{"formula": "Ti6SnSb2", "case": "(10-10) slab, thickness ≈ 12 Å, indices referred to the ordered cell", "xc": "DFT-PBEsol", "lattice constant a [Å]": 3.742, "lattice constant b [Å]": 7.166, "mean distance to the nearest neighbour [Å]": 2.729, "height between the outermost atoms [Å]": 10.57}
{"formula": "MnAl2O4 spinel", "sg": "Fd-3m", "xc": "rVV10", "lattice constant a [Å]": 8.291, "measured": "a = 8.269 Å (spinel)"}
{"formula": "rhombohedral Al4P3As", "sg": "R3m", "case": "P = 4 GPa", "xc": "DFT-r2SCAN", "lattice constant a [Å]": 3.850, "lattice constant c [Å]": 37.73, "density [g/cm³]": 2.836, "mean distance to the nearest neighbour [Å]": 2.346, "shortest distance from As to its first shell of neighbours [Å]": 2.386, "longest distance from As to its first shell of neighbours [Å]": 2.415}
{"formula": "trigonal Ca2Al2Te5", "sg": "P-3m1", "case": "biaxially strained by -0.8% in the (0001) plane", "xc": "HSE06+D3", "lattice constant a [Å]": 4.294, "lattice constant c [Å]": 18.39, "density [g/cm³]": 4.367, "mean distance to the nearest neighbour [Å]": 2.745, "shortest distance from Te to its first shell of neighbours [Å]": 2.498, "longest distance from Te to its first shell of neighbours [Å]": 3.126}
{"formula": "GaAl2B2N5", "sg": "Imm2", "case": "at 8 GPa", "xc": "DFT-r2SCAN", "lattice constant a [Å]": 2.842, "lattice constant b [Å]": 14.13, "lattice constant c [Å]": 4.175, "density [g/cm³]": 4.266, "mean distance to the nearest neighbour [Å]": 1.677, "shortest distance from N to its first shell of neighbours [Å]": 1.568}
{"formula": "monoclinic Nb2Co7", "sg": "C2/m", "case": "P = 5 GPa", "xc": "DFT-PBEsol", "lattice constant a [Å]": 4.480, "lattice constant b [Å]": 7.905, "lattice constant c [Å]": 6.021, "density [g/cm³]": 9.711, "mean distance to the nearest neighbour [Å]": 2.352, "shortest distance from Nb to its first shell of neighbours [Å]": 2.616, "measured": "Nb2Co7 (C2/m): a = 4.587, b = 8.151, c = 6.222 Å (synchrotron powder X-ray diffraction, on the paper's own axes)"}
{"formula": "orthorhombic CuSe3Br", "sg": "Pmna", "xc": "BEEF-vdW", "lattice constant a [Å]": 14.659, "lattice constant b [Å]": 5.065, "lattice constant c [Å]": 7.685, "measured": "a = 14.363, b = 4.488, c = 7.696 Å (diffraction, on the paper's own axes)"}
{"formula": "monoclinic LiSrBO3", "sg": "P21/c", "xc": "DFT-PBEsol", "lattice constant a [Å]": 6.493, "lattice constant b [Å]": 6.656, "lattice constant c [Å]": 7.717, "cell angle β [degrees]": 123.20, "measured": "a = 6.476, b = 6.684 Å (diffraction, on the paper's own axes)"}
{"formula": "monoclinic Mn4Fe3Ni5", "sg": "Cm", "xc": "DFT-r2SCAN", "remark": "not the ground state", "lattice constant a [Å]": 8.284, "lattice constant b [Å]": 3.636, "lattice constant c [Å]": 10.35}
{"formula": "rhombohedral In6WO12", "sg": "R-3", "xc": "DFT-r2SCAN", "lattice constant a [Å]": 9.536, "lattice constant c [Å]": 8.972, "density [g/cm³]": 7.506, "mean distance to the nearest neighbour [Å]": 2.024, "shortest distance from In to its first shell of neighbours [Å]": 2.077, "longest distance from In to its first shell of neighbours [Å]": 2.296, "measured": "a = 9.472, c = 8.939 Å (diffraction)"}
{"formula": "tetragonal Cu4MnSe4", "sg": "I-42m", "xc": "DFT-r2SCAN", "lattice constant a [Å]": 5.570, "lattice constant c [Å]": 11.25, "density [g/cm³]": 5.946, "mean distance to the nearest neighbour [Å]": 2.416, "shortest distance between two atoms [Å]": 2.403}
{"formula": "epsilon-MoO3", "case": "+0.75% axial strain in the [001] direction", "xc": "r2SCAN+rVV10", "lattice constant a [Å]": 3.903, "lattice constant b [Å]": 3.674, "lattice constant c [Å]": 7.129, "density [g/cm³]": 4.811, "mean distance to the nearest neighbour [Å]": 1.755, "shortest distance from O to its first shell of neighbours [Å]": 1.669, "measured": "MoO3 (P21/m): a = 3.954, b = 3.687, c = 7.095 Å (on the paper's own axes); unstrained MoO3 (molybdite, orthorhombic, Pnma): density 4.692 g/cm³ (294 K)"}
{"formula": "lillianite (Pb3Bi2S6)", "xc": "r2SCAN+D3", "lattice constant a [Å]": 4.086, "lattice constant b [Å]": 13.395, "lattice constant c [Å]": 20.690, "measured": "a = 4.09, b = 13.58, c = 20.51 Å (diffraction, on the paper's own axes)"}
{"formula": "orthorhombic Ru2TaVO8", "sg": "Imm2", "case": "biaxially strained by -1.2% in the (010) plane", "xc": "DFT-r2SCAN", "lattice constant a [Å]": 6.528, "lattice constant b [Å]": 6.706, "lattice constant c [Å]": 5.678, "density [g/cm³]": 7.509, "mean distance to the nearest neighbour [Å]": 1.919, "shortest distance from V to its first shell of neighbours [Å]": 1.825}
{"formula": "body-centered orthorhombic BeH2", "xc": "revPBE", "lattice constant a [Å]": 4.291, "lattice constant b [Å]": 9.148, "lattice constant c [Å]": 7.748, "measured": "a = 4.16, b = 9.082, c = 7.707 Å (diffraction, on the paper's own axes)"}
{"formula": "C8H18N2O4", "sg": "C2/m", "case": "at 4 GPa", "xc": "r2SCAN+D3(BJ)", "lattice constant a [Å]": 13.18, "lattice constant b [Å]": 6.154, "lattice constant c [Å]": 5.505, "density [g/cm³]": 1.573, "mean distance to the nearest neighbour [Å]": 1.114, "shortest distance from H to its first shell of neighbours [Å]": 1.054, "measured": "C8H18N2O4 (C2/m): a = 13.17, b = 7.182, c = 5.798 Å (single crystal, 298 K, single-crystal X-ray diffraction, on the paper's own axes)"}